First-principles data

PBEsol gives tetragonal Pb2CaNP (P4/mmm) an atomic volume of 22.2 Å3/atom.

r2SCAN predicts that orthorhombic Ca2RuN3 (Cmce) has an atomic volume of 14.5 Å3/atom.

r2SCAN predicts that MgBeSe2 (I-42d) has an atomic volume of 21.3 Å3/atom.

PBEsol predicts that tetragonal Hf3GeO8 (I-42m) has an atomic volume of 10.7 Å3/atom.

vdW-DF-cx gives HgIn2S4 thiospinel an atomic volume of 23.2 Å3/atom. Experiment gives it a volume of 22.57 Å³/atom (diffraction).

rVV10 predicts that rhombohedral MgVI4 (R-3m) has an atomic volume of 33.5 Å3/atom.

PBEsol predicts that rhombohedral Sn2Mn3S3Se2 (R3m) has an atomic volume of 25.2 Å3/atom.

r2SCAN gives tetragonal CuGaRhO4 (P4_122) an atomic volume of 10.6 Å3/atom.

r2SCAN predicts that ThCr2Si2-type LaCo2Si2 has an atomic volume of 16.2 Å3/atom. Experimentally, it has a volume of 16.27 Å³/atom (diffraction).

r2SCAN gives monoclinic ordered Ta0.5Nb0.5CoSn (Pm) an atomic volume of 17.3 Å3/atom.

r2SCAN predicts that tetragonal Ba4Ag (P4/nbm) has an atomic volume of 54.1 Å3/atom.

PBEsol gives rhombohedral MgCd6Se5Te2 (R3m) an atomic volume of 29.7 Å3/atom.